DFT results

Task: estimate the r2SCAN + SOC result for n-type carriers in Al1 P1 Se4 (space group P-42c, tetragonal).
Answer: peak relaxation-time-normalized power factor at room temperature 3.7 ×10¹⁰ W/(m K² s), peak relaxation-time-normalized power factor at 600 K 8.9 ×10¹⁰ W/(m K² s) and peak relaxation-time-normalized power factor at 900 K 12 ×10¹⁰ W/(m K² s)

Q: What does r2SCAN meta-GGA give for Ir1 Pt1 Rh1 Ti1 (space group Pmmm, orthorhombic)?
A: The real part of the dielectric function at 633 nm is 13 and the ε″(633 nm) is 51.

Task: estimate the DD-RSH-CAM result for a S vacancy (VS) in Ag2 Cd1 S4 Si1 (space group Pmn21, orthorhombic) (site 2a at 0 0.39 0.87).
Answer: (2+/0) CTL above the VBM 1.09 eV, (2+/0) CTL below the CBM 1.65 eV, (0/-) CTL above the VBM 2.21 eV, (0/-) CTL below the CBM 0.53 eV, (-/2-) CTL above the VBM 2.66 eV and (-/2-) CTL below the CBM 0.08 eV

Task: estimate the r2SCAN meta-GGA result for C1 La2 Mg1 Sb1 (space group P4/mmm, tetragonal).
Answer: ε″ (interband, 0.5 eV) 8.5, ε″ (interband, 0.75 eV) 7.6, ε″ (interband, 1 eV) 11, ε″ (interband, 1.25 eV) 13, ε″ (interband, 1.5 eV) 11 and ε″ (interband, 2 eV) 7.8

Q: What does r2SCAN+U give for CsAlVO(PO4)2·H2O (space group P21/c)?
A: The V_zz(Cs) is -4.91 ×10²¹ V/m², the η of the EFG at Cs is 0.97, the Cs NQCC (absolute value) is 0.407 MHz, the highest NQR transition frequency for Cs is 0.078 MHz, the V_zz(Al) is 0.61 ×10²¹ V/m² and the η of the EFG at Al is 0.55.

Q: What does r2SCAN meta-GGA give for B4 Cu1 Ho2 O10 (space group P21/c, monoclinic) (at 600 K)?
A: The phonon frequency below which 50% of the heat is carried is 65 cm^-1 and the phonon frequency below which 90% of the heat is carried is 630 cm^-1.

Q: What does r2SCAN meta-GGA give for La3 Ni1 Pt2 Rh6 (space group R-3m, rhombohedral)?
A: The bulk resistivity times mean free path along the axis where the product is largest is 22.1 ×10⁻¹⁶ Ω m².

Task: estimate the r2SCAN meta-GGA result for Mg1 Zr1 (space group Pmmn, orthorhombic).
Answer: Zr 4d orbital occupancy per atom 3.3 and DOS-weighted average of E − E_F over occupied Zr 4d states -1.32 eV

Task: estimate the r2SCAN meta-GGA result for Ba2Pt4Ge3Bi (space group P-4m2).
Answer: mean Bader charge on barium atoms 1.31 e, mean Bader charge on platinum atoms -0.95 e, mean Bader charge on germanium atoms 0.27 e and mean Bader charge on bismuth atoms 0.34 e

Q: What does r2SCAN meta-GGA give for AgAl5S8 (space group F-43m)?
A: The average phonon frequency of the Ag atoms is 104 cm^-1, the average phonon frequency of the Al atoms is 282 cm^-1 and the average phonon frequency of the S atoms is 272 cm^-1.

Task: estimate the DFT (PBEsol) result for In1 N4 Sc1 Y2 (space group Pmm2, orthorhombic).
Answer: orientationally averaged effective hole mass (harmonic average) 0.365 m0

Q: What does r2SCAN meta-GGA give for Bi2 P1 Zr6 (space group P-62m, hexagonal)?
A: The maximum phonon energy is 51 meV.

Q: What does MS1 give for Cu2GeTe3 (space group Imm2) (+1% uniaxial strain along [001])?
A: The density of electronic states g(E) within roughly 0.2 eV on either side of the Fermi level is 0.161 states/eV per atom.

Task: estimate the r2SCAN meta-GGA result for Li2LaTa2O7 (space group I4/mmm).
Answer: NN Ta–O separation 1.88 Å, NN Li–O separation 2.07 Å and NN La–O separation 2.68 Å

Task: estimate the HSE06@PBE result for C54 RuAl2.
Answer: calculated E_gap 0.52 eV
In the lab, RuAl2 (Fddd) shows a band gap of 0.3 eV (polycrystal, 95% dense, Arrhenius fit of resistivity above 500 K).

Task: estimate the r2SCAN meta-GGA result for Al3 Co4 Ti2 (space group P-3m1, trigonal).
Answer: average interband contribution to Im(ε) in the 800–2500 nm range 21